Ba2Ca2Bi2O (I4/mmm)
functional: r²SCAN+rVV10
atomic volume: 31.0 Å^3/atom

BaYAgS3 (Cmcm)
functional: r2SCAN meta-GGA
atomic volume: 24.4 Å^3/atom

BiSbTe3 (P21/m)
functional: PBE+D3(BJ)
atomic volume: 32.6 Å^3/atom

RbTl2SbF6 (P1)
functional: r²SCAN+rVV10
atomic volume: 19.7 Å^3/atom

InGaTeO6 (P312)
functional: HSE06 hybrid DFT
atomic volume: 11.4 Å^3/atom

La3ScAs4 (Pm-3m)
functional: PET-OMAD-S (machine-learned potential)
atomic volume: 27.0 Å^3/atom

ordered Ta0.5Nb0.5P (P-6m2)
functional: MACE-MPA-0 (machine-learned potential)
atomic volume: 15.5 Å^3/atom

Hf2TiC3 (P-3m1)
functional: SevenNet-0 (machine-learned potential)
atomic volume: 11.8 Å^3/atom

LaAuGa (I41md)
functional: r2SCAN meta-GGA
atomic volume: 24.6 Å^3/atom

Al2VO4(PO4) (Amm2)
functional: r²SCAN+U
atomic volume: 10.2 Å^3/atom

AgIn (P-3m1)
functional: DFT-LDA
atomic volume: 19.9 Å^3/atom

AuIn2 (Fm-3m), +2% biaxial strain in the (111) plane
functional: r2SCAN meta-GGA
atomic volume: 24.2 Å^3/atom
lab value: unstrained AuIn2 (Fm-3m): volume 22.91 Å³/atom (diffraction)

ordered In0.5Ga0.5P0.5As0.5 (R3m)
functional: DFT (PBE)
atomic volume: 25.1 Å^3/atom

B1 strontium selenide
functional: PET-OMAD-S (machine-learned potential)
atomic volume: 29.8 Å^3/atom
lab value: volume 30.23 Å³/atom (diffraction)

B1 cadmium sulphide
functional: PBE+D3
atomic volume: 20.2 Å^3/atom
lab value: CdS (F-43m): volume 24.81 Å³/atom (diffraction)

cubic Laves phase ZrFe2
functional: DFT (PBE)
atomic volume: 14.5 Å^3/atom
lab value: volume 14.83 Å³/atom (diffraction)

rutile SnO2 (P42/mnm), -3% biaxial strain in the (001) plane
functional: DFT (PBEsol)
atomic volume: 11.7 Å^3/atom
lab value: unstrained SnO2 (P42/mnm): volume 11.92 Å³/atom (diffraction)

NbAl5 (P4/nmm)
functional: r2SCAN meta-GGA
atomic volume: 15.9 Å^3/atom

KTmS2 (R-3m)
functional: r2SCAN meta-GGA
atomic volume: 25.0 Å^3/atom
lab value: volume 24.92 Å³/atom (293 K, diffraction)

ScInAlN3 (P3m1), +3% uniaxial deformation along [0001]
functional: DFT-LDA
atomic volume: 10.7 Å^3/atom

boron nitride (F-43m), biaxial ε_∥ = -1.5%, (001) plane
functional: GFN1-xTB (tight binding)
atomic volume: 5.8 Å^3/atom
lab value: unstrained BN (F-43m): volume 5.91 Å³/atom (diffraction)

SbAsI6 (R3)
functional: r²SCAN+rVV10
atomic volume: 39.2 Å^3/atom

KSc(SO4)2 (C2/m)
functional: PBE0
atomic volume: 15.4 Å^3/atom

PbFe2Te4 (C2/m)
functional: r²SCAN+rVV10
atomic volume: 30.9 Å^3/atom

W3Ta2 (R-3m)
functional: EAM (force field)
atomic volume: 16.6 Å^3/atom

yttrium hexaboride (Pm-3m), biaxial ε_∥ = +4.5%, (001) plane
functional: r2SCAN meta-GGA
atomic volume: 10.6 Å^3/atom

AgBa2PF2 (P63/mmc)
functional: BEEF-vdW
atomic volume: 24.1 Å^3/atom

sulfur dibromide (P31)
functional: r²SCAN+D4
atomic volume: 32.3 Å^3/atom

ZrTaCN (P4/mmm)
functional: MACE-MPA-0 (machine-learned potential)
atomic volume: 11.8 Å^3/atom

zinc telluride (Pm-3m)
functional: r²SCAN+rVV10
atomic volume: 22.4 Å^3/atom
lab value: ZnTe (F-43m): volume 28.22 Å³/atom (diffraction)

KBaCu2As2 (P-3m1)
functional: r2SCAN meta-GGA
atomic volume: 24.9 Å^3/atom

NaNi4Sn2 (I4/mcm)
functional: r²SCAN+rVV10
atomic volume: 15.8 Å^3/atom